1. MgPbSSe (space group R3m): PET-OMAD-S (machine-learned potential) entropy at 298.15 K 156.12 J/(mol K)
2. tetragonal GeP (space group I4mm): DFT-PBEsol entropy at 298.15 K 58.30 J/(mol K) [experimental value: GeP (C2/m): standard entropy = 63 J/(mol K) (298.15 K)]
3. InN$_2$Sc (space group P4/nmm): DFT-r2SCAN entropy at 298.15 K 77.68 J/(mol K)
4. SeTi (space group P$\bar{6}$m2): PET-OMAD-S (machine-learned potential) entropy at 298.15 K 53.04 J/(mol K)
5. AsCa$_2$I (space group R$\bar{3}$m): DFT-PBEsol entropy at 298.15 K 158.72 J/(mol K)
6. STi$_2$ (space group P6$_3$/mmc): DFT-r2SCAN entropy at 298.15 K 69.48 J/(mol K)
7. GaAlPAs (space group R3m): DFT-r2SCAN entropy at 298.15 K 103.24 J/(mol K)
8. B2PSb (space group R3m): PET-OMAD-S (machine-learned potential) entropy at 298.15 K 64.44 J/(mol K)
9. CaMgS2 (space group R-3m): DFT-PBEsol entropy at 298.15 K 106.60 J/(mol K)
10. 3R β-CCuNS (space group R3m): PET-OMAD-S (machine-learned potential) entropy at 298.15 K 103.40 J/(mol K)
11. wurtzite AlN (space group P63mc): PET-OMAD-S (machine-learned potential) entropy at 298.15 K 21.24 J/(mol K) [experimental value: standard entropy = 20.2 J/(mol K) (298.15 K, evaluated compilation)]
12. Ge3Sn (space group R3m): DFT-PBEsol entropy at 298.15 K 142.08 J/(mol K)